delafossite PrCuO2, conduction-band electrons | r2SCAN+SOC | thermoelectric power (TEP) at 300 K with doping of 1e+18 per cubic centimetre: -547 μV/K | thermoelectric power (TEP) at 300 K with doping of 1e+19 per cubic centimetre: -350 μV/K | thermoelectric power (TEP) at 300 K with doping of 1e+20 per cubic centimetre: -166 μV/K | thermoelectric power (TEP) at 300 K with doping of 1e+21 per cubic centimetre: -47 μV/K
aluminum monoselenide (space group C2/m) | r2SCAN+rVV10 shifted to the HSE06 gap | long-wavelength limit of the optical refractive index n∞: 2.51 | high-frequency dielectric constant ε∞: 6.31 | refractive index n (λ = 589 nm): 2.71 | birefringence in the long-wavelength limit: 0.144 | refractive-index anisotropy at 589 nm: 0.209 | direct optical absorption onset E_onset at 1 μm⁻¹: 2.72 eV
Zr2PdPt5 (space group Pbam) | DFT (r2SCAN) | plasma frequency: 2.38 eV | vF,rms: 5.17 ×10⁵ m/s | ρλ: 57.2 ×10⁻¹⁶ Ω m² | lowest plasma frequency ωp: 2.36 eV | largest intraband plasma frequency: 2.42 eV | resistivity × MFP along the best axis: 55.0 ×10⁻¹⁶ Ω m²
LiInNpBr6 (space group P-31c) | r2SCAN+rVV10 | E_above_hull: 107 meV atom⁻¹ | crystal binding energy relative to isolated atoms: 3.46 eV/atom | density: 4.68 g/cm^3 | formation enthalpy with spin-orbit coupling: -1.446 eV/atom
C15 ScIr2 (space group Fd-3m) | DFT (r2SCAN) | V/N: 16.7 Å3/atom; vs experiment: volume = 16.53 Å³/atom (diffraction)
AgCd (space group Pm-3m), +2.25% biaxial strain in the (001) plane | WC (remark: doubtful) | strain energy: 0.660 meV atom⁻¹
Ca2MnO4 (space group Cmce) | hybrid DFT (HSE06) | theoretical smallest direct band-gap energy Eg,dir: 2.70 eV
CrCo3As4 (space group Pm) | DFT (r2SCAN) | Vzz at the Cr nucleus: -2.18 ×10²¹ V/m² | Cr-site field-gradient asymmetry parameter: 0.86 | Cr quadrupolar coupling magnitude: 7.92 MHz | highest-frequency Cr NQR line: 4.42 MHz